monoclinic C5H8O5Zn (P21/c); r²SCAN+rVV10; volume: 8.7 Å³ per atom [observed: volume 9.11 Å³/atom (294 K, diffraction)]
monoclinic Rh2RuIrSe8 (P2/m); r2SCAN; nearest neighbours (Ru–Se): 2.47 Å; nearest neighbours (Ir–Se): 2.49 Å; nearest neighbours (Rh–Se): 2.49 Å
I-42d magnesium silicon arsenide (001) grown on I-42m copper cadmium germanium selenide (001); r²SCAN+rVV10; work of separation: 0.79 J/m²; shortest distance across: 2.29 Å; interface dipole: 1.09 eV
LuWN3 (R3c); r2SCAN (remark: doubtful); hole mass (harmonic mean over directions): 0.968 m_e
trigonal LiSrAlSb2 (P3m1); r²SCAN+rVV10 shifted to the HSE06 gap; calculated onset above band gap: 0.44 eV; onset of direct absorption at 10 per μm: 2.19 eV; direct absorption at 589 nm: 5.0 per μm; efficiency of an ideal solar cell 0.5 μm thick by direct absorption: 9.2 %
B2AsSb (R3m); PBEsol (remark: without LO-TO splitting); highest zone-center phonon frequency: 674 cm⁻¹
monoclinic Sr2In3Bi2 (C2/m); PBEsol; volume: 31.1 Å³ per atom
monoclinic Ru2I3Br3 (Pm); r²SCAN+rVV10; field gradient Vzz (Ru): 14.6 ×10²¹ V/m²; field gradient's asymmetry (Ru): 0.29; quadrupole coupling size (Ru): 163 MHz; highest NQR line (Ru): 48.0 MHz